{"formula": "ordered Mg0.5Zn0.5Se0.75Te0.25", "sg": "Cm, no. 8", "xc": "DFT-r2SCAN", "lowest optical phonon at the zone centre (negative if imaginary) [cm⁻¹]": -27.79}
{"formula": "I4/mcm W5Si3(100) on P63mc AlN(10-10)", "xc": "r²SCAN+rVV10", "remark": "this method failed a lab check: work of separation", "work of separation [J/m²]": 1.90}
{"formula": "Ag2CuCdBr6", "sg": "P1", "xc": "r²SCAN+rVV10", "electron density of states mass [m_e]": 7.0, "effective density of conduction states at 300 K [per cm³]": 4.7e+20, "distance to the next conduction band of its spin [eV]": 1.70, "hole mass [m_e]": 4.3, "hole density of states mass [m_e]": 6.9, "effective density of valence states at 300 K [per cm³]": 4.5e+20}
{"formula": "Au2CdSiSe2STe", "sg": "Cm, no. 8", "xc": "DFT-PBEsol", "transverse speed of sound in a polycrystal [km/s]": 1.399, "elastic Debye temperature [K]": 160.8}
{"formula": "SrAg5F8", "sg": "I-4m2, no. 119", "xc": "r²SCAN shifted to the HSE06 gap", "computed onset above band gap [eV]": 0.05, "onset of direct absorption at 10 per μm [eV]": 1.07, "efficiency of an ideal solar cell 0.5 μm thick by direct absorption [%]": 29.2}
{"formula": "pyrite-type magnesium ditelluride", "xc": "r²SCAN+rVV10", "shear modulus [GPa]": 26.4, "Young's modulus [GPa]": 65.9, "Poisson ratio": 0.25, "density [g/cm³]": 5.31, "hydrostatic bulk modulus [GPa]": 43.6, "universal anisotropy index": 0.02}
{"formula": "Er2(CO3)3", "sg": "I2_13, no. 199", "xc": "DFT-r2SCAN", "mean Bader charge (Er) [e]": 2.31, "mean Bader charge (C) [e]": 2.39, "mean Bader charge (O) [e]": -1.31}
{"formula": "A15 Mo3Ga", "sg": "Pm-3n", "experimental value": "formation enthalpy = -66.4 kJ/mol (powder, high-temperature direct synthesis calorimetry)", "xc": "vdW-DF-cx", "formation energy [eV per atom]": -0.18}
{"formula": "La2AgAl3Ge4", "sg": "P-4m2, no. 115", "xc": "DFT-r2SCAN", "permittivity at 633 nm (ε1)": -2.2, "permittivity at 633 nm (ε2)": 27}
{"formula": "α-silver(II) sulphate", "sg": "C2/c, no. 15", "xc": "DFT-r2SCAN", "gap slope with pressure [meV/GPa]": -27.5, "computed gap slope with log volume [eV]": 0.82, "computed least direct gap slope with log volume [eV]": 0.08, "log moment slope with log volume": -0.11, "hydrostatic bulk modulus [GPa]": 29.8}
{"formula": "Li8CaMg7P8", "sg": "F-43m, no. 216", "xc": "r²SCANh", "volume [Å³ per atom]": 18.5}
{"formula": "LiSrSbS3", "sg": "P2_1/c, no. 14", "xc": "DFT-r2SCAN", "formation energy [eV per atom]": -1.36}
{"formula": "Ir2CoAl4", "sg": "P4/mmm, no. 123", "xc": "DFT-r2SCAN", "density of states within about 0.2 eV of the Fermi level [states/eV per atom]": 0.313, "spin polarisation near the Fermi level [%]": 37.04, "shear modulus (Hill average) [GPa]": 75.04, "Young's modulus (Hill average) [GPa]": 197.3, "elastic constant C11 [GPa]": 311.2, "elastic constant C12 [GPa]": 78.76}
{"formula": "dipotassium pentafluoroaluminate", "sg": "P4/mmm, no. 123", "xc": "DFT-r2SCAN", "highest polar longitudinal frequency [cm-1]": 702}
{"formula": "RbAg3Au2", "sg": "P6/mmm", "xc": "DFT-r2SCAN", "volume [Å³ per atom]": 22.4}
{"formula": "RbSnH2", "sg": "C2, no. 5", "xc": "r²SCAN+SOC", "electron effective mass [electron masses]": 0.45}
{"formula": "BaAgSbSe3", "sg": "C2/c, no. 15", "xc": "r²SCAN+rVV10", "energy above hull [meV/atom]": 6, "cohesive energy [eV/atom]": 3.70, "density [g/cm³]": 5.72, "formation energy with spin-orbit coupling [eV/atom]": -0.978}
{"formula": "LiPuO2(PO4)", "sg": "P-1, no. 2", "xc": "r²SCAN shifted to the HSE06 gap", "refractive index at 589 nm (at 23° from b)": 1.85, "refractive index at 589 nm (at 46° from c)": 1.88, "refractive index at 589 nm (another way at 46° from c)": 1.92}
{"formula": "scheelite-type calcium tungsten oxide", "case": "W_i center", "xc": "r²SCAN with HSE06 band edges", "remark": "further charges may be stable", "transition level above valence band (+1/0) [eV]": 3.90, "transition level below conduction band (+1/0) [eV]": 1.79}
{"formula": "MnCo2Sn", "sg": "P4/mmm", "xc": "DFT-PBEsol", "lattice constant a [Å]": 4.062, "lattice constant c [Å]": 3.137, "density [g/cm³]": 9.352, "mean distance to the nearest neighbour [Å]": 2.566, "mean distance from Mn to its 14 nearest neighbours [Å]": 2.735}
{"formula": "Ba2YBiO6", "sg": "R-3, no. 148", "xc": "DFT-r2SCAN", "vibrational free energy (50 K) [meV/atom]": 49, "vibrational free energy (100 K) [meV/atom]": 46, "vibrational free energy (200 K) [meV/atom]": 31, "vibrational free energy (298 K) [meV/atom]": 7, "vibrational free energy (600 K) [meV/atom]": -105, "vibrational free energy (1000 K) [meV/atom]": -311}
{"formula": "Fd-3m Si(110) on I-42d CuAlSe2(110)", "xc": "r²SCAN+rVV10 with HSE06 band edges", "remark": "not checked against measurements", "valence offset (film less substrate) [eV]": 0.67, "conduction offset (film less substrate) [eV]": -0.52}
{"formula": "Pd2AuCu3", "sg": "P4/mmm", "xc": "DFT-HSE06", "lowest optical phonon at the zone centre (negative if imaginary) [cm⁻¹]": 86.02}
{"formula": "Rh3SbTe2", "sg": "Cmcm, no. 63", "xc": "r²SCAN+rVV10", "shear modulus [GPa]": 49, "Young's modulus [GPa]": 132}